1. Al5AsSb4 (Imm2, #44): PBEsol lowest Γ-point phonon frequency excluding acoustic modes (imaginary reported as negative) 53.75 cm⁻¹
2. a-Ta–Nb–O (26.3 at.% Ta, 2.3 at.% Nb and 71.4 at.% O): r2SCAN+rVV10 (remark: a learned potential made the glass) high-frequency relative permittivity (ε∞) 4.24, static dielectric constant 19.9
3. HfMn2Pt8 (C2/m): r2SCAN Hf 5d contribution to N(EF) in states per eV per Hf atom 0.46, Mn 3d contribution to N(EF) in states per eV per Mn atom 0.24, Pt 5d contribution to N(EF) in states per eV per Pt atom 0.58
4. C12H13NO6 (P-1): r2SCAN+rVV10 average volume of carbon atoms by Bader partitioning 8.3 Å^3, average volume of hydrogen atoms by Bader partitioning 4.8 Å^3, average volume of oxygen atoms by Bader partitioning 16.9 Å^3, average volume of nitrogen atoms by Bader partitioning 13.8 Å^3
5. Au6CaSi2 (P4/mmm, #123): r2SCAN electric field gradient Vzz at Ca -0.97 ×10²¹ V/m², ηQ(Ca) 0.00, absolute value of the nuclear quadrupole coupling constant of calcium 0.956 MHz, frequency of the uppermost Ca NQR line 0.205 MHz, ηQ(Si) 0.00
6. Ir3Si4(100) grown on Cu(110), fit 4: r2SCAN+rVV10 W_sep 3.39 J m⁻², smallest cross-interface atomic separation 2.24 Å, Φ(film) − Φ(substrate) 0.0781 eV
7. CuAgCs2Cl4 (Fddd, #70): r2SCAN+rVV10 electron density-of-states effective mass 0.44 m_0, Nc at 300 K 7.2e+18 cm⁻³, CB1–CB2 separation 0.72 eV, effective mass of a hole (m*h) 26 m_0, valence-band density-of-states effective mass 21 m_0, hole effective density of states (Nv) at 300 K 2.4e+21 cm⁻³
8. SnAl6Ga12 (R-3m, #166): r2SCAN Ga 4s orbital occupancy per atom 1.2, Ga 4s-band center vs. EF (occupied states) -5.83 eV, Ga 4p orbital occupancy per atom 1.9, Ga 4p-band center vs. EF (occupied states) -3.96 eV, Al 3p orbital occupancy per atom 1.9, Al 3p-band center vs. EF (occupied states) -4.54 eV
9. GaIrNb14 (Cmmm, #65): r2SCAN Nb 4d contribution to N(EF) in states per eV per Nb atom 0.75, Ir 5d contribution to N(EF) in states per eV per Ir atom 0.31, Ga 4s contribution to N(EF) in states per eV per Ga atom 0.059, Ga 4p contribution to N(EF) in states per eV per Ga atom 0.29
10. C-type VP3O9: r2SCAN+U electron density-of-states effective mass 7.6 m_0, Nc at 300 K 5.2e+20 cm⁻³, spacing of the two lowest conduction bands in the spin channel of the CBM 0.00 eV, energy separation to the opposite-spin conduction band minimum 1.24 eV, effective mass of a hole (m*h) 12 m_0, valence-band density-of-states effective mass 5.2 m_0
11. beta-MgSO4: the RPA on formation and cohesion (on r2SCAN's orbitals) E_coh (RPA) 4.44 eV per atom, energy of formation from the elements within the RPA -2.12 eV per atom [lab value: formation enthalpy -1290 kJ/mol (powder, 298.15 K, HCl solution calorimetry by Ko and Daut); MgSO4 (phase not stated): cohesive energy 2708.1 kJ/mol (298 K)]
12. AlCo3Hf2 (P63/mmc, #194): r2SCAN calculated energy gap including spin-orbit interaction 0.00 eV
13. AlPd6Se2 (I4mm, #107): r2SCAN shear modulus 31.1 GPa, modulus of elasticity 85.9 GPa, Poisson's ratio (μ) 0.38, ρ_calc 8.96 g/cm3, modulus of hydrostatic compression 119 GPa, universal anisotropy index A^U 0.56
14. CdI2-type HfSe2: r2SCAN and r2SCAN+rVV10 high-frequency dielectric constant 9.49, ε_ionic 21.8, optical refractive index 3.08, refractive index anisotropy (Δn) 0.942, reflectivity below the band gap 0.260, αel 13.3 Å³ per formula unit [lab value: electronic permittivity 8.05 (CdI2 type, in the basal plane, 298 K, infrared reflectance), refractive index 2.84 (at 589 nm, only one index listed)]
15. GaRbCs2O3 (C2/m, #12): r2SCAN shifted to the HSE06 gap long-wavelength limit of the optical refractive index n∞ 1.77, high-frequency dielectric constant 3.13, n(589 nm) 1.80, long-wavelength birefringence 0.047, birefringence (λ = 589 nm) 0.052, Abbe number Vd 32
16. tetragonal GeO2, fluorine–vacancy defect pair (FO–VGe): HSE06 (remark: F_O–v_Ge can rearrange into a lower defect; v_Ge can rearrange into a lower defect) pairing energy for EF at midgap (> 0 is attractive) 2.54 eV
17. Ga6CuLa (P4/mmm, #123): r2SCAN σ_abs/V for a small spherical nanoparticle in water at λ = 400–700 nm 10 μm²/μm³, σ_abs/V for a small spherical nanoparticle in water at λ = 700–1350 nm 4.1 μm²/μm³
18. Sc6Ru5Pd (Immm): r2SCAN formation energy per atom -0.67 eV per atom
19. Mo2NdSbO9 (C2/c, #15): r2SCAN average volume per atom 16.6 Å³/atom
20. Ti2ScN (R3m), on the lattice of Ti2InN: HSE06 N(E) within ~0.2 eV of EF 0.523 states/eV per atom, Fermi-surface average of vF 3.256 10⁵ m/s
21. IrRhScSi2 (I-4m2, #119), neutral iridium vacancy defect (VIr), Ir-rich chemical potentials: r2SCAN defect formation energy without geometry optimisation 2.95 eV, Δμ_tot 0.0 Bohr magnetons
22. FeSi-type OsSi (P213), (100) surface: RPBE adsorption energy of atomic carbon at the GGA-RPBE level 2.34 eV
23. IrAlBa2O6 (Fm-3m, #225): r2SCAN calculated energy gap including spin-orbit interaction 0.00 eV
24. NaAgAu2Br6 (P1): r2SCAN+rVV10 Au–Br nearest-neighbor distance 2.47 Å, Ag–Br nearest-neighbor distance 2.62 Å, Na–Br nearest-neighbor distance 2.82 Å
25. SrPbBr3Cl (Pmm2): r2SCAN (remark: doubtful: the cell and its end members may not have kept one structure) excess enthalpy over a mechanical mixture of P4/mmm SrPbCl4 and P4/mmm SrPbBr4 6.107 meV/atom
26. orthorhombic GaAgS2, silver interstitial (Ag_i): HSE06 (+/0) charge transition level above the VBM 2.35 eV, (+/0) charge transition level below the CBM 0.03 eV
27. ZrPbAg2S2Se2 (C2, #5): r2SCAN bulk modulus B 24 GPa
28. RuCrV (Amm2, #38): r2SCAN Drude plasma energy ħΩ_p 3.85 eV, √⟨v_F²⟩ 3.36 ×10⁵ m/s, figure of merit ρ0λ 13.1 ×10⁻¹⁶ Ω m², min. plasma freq. 2.87 eV, max. plasma freq. 4.37 eV, resistivity scaling figure of merit ρλ for the best axis 9.84 ×10⁻¹⁶ Ω m²
29. Ga2Cu4Sr (I4/mcm, #140): r2SCAN formation energy per atom -0.23 eV per atom
30. Fr3RbSe2 (P-4m2): r2SCAN+rVV10 shifted to the HSE06 gap calculated absorption onset energy minus bandgap 0.70 eV, E_onset (direct absorption, α = 10/μm) 3.41 eV, 589 nm absorption coefficient due to k-conserving transitions 0.00 per μm, theoretical maximum power conversion efficiency of a 0.5 μm thick solar cell from direct absorption 5.5 %
31. Zn2Ni9Mo (P4/mmm, #123): r2SCAN formation energy per atom -0.11 eV per atom
32. TiZrAgS4 (Imm2, #44): HSE06 largest unsigned sphere-projected magnetic moment among titanium sites 0.81 Bohr magnetons